## D022 VPt3 (I4/mmm, No. 139), (001) plane strained biaxially by -2.4%
DFT-r2SCAN results
V/N: 14.4 Å3/atom
measured: unstrained VPt3 (I4/mmm): volume = 14.58 Å³/atom (diffraction)

## monoclinic Fe6Pd (C2/m, No. 12)
DFT-r2SCAN results
V/N: 12.4 Å3/atom

## tetragonal Na4CuHgO3 (P4/mmm, No. 123)
DFT-r2SCAN results
V/N: 14.8 Å3/atom

## monoclinic C6Br6 (P2_1/c, No. 14), (100) plane strained biaxially by +0.75%
HSE06+D3 results
V/N: 23.3 Å3/atom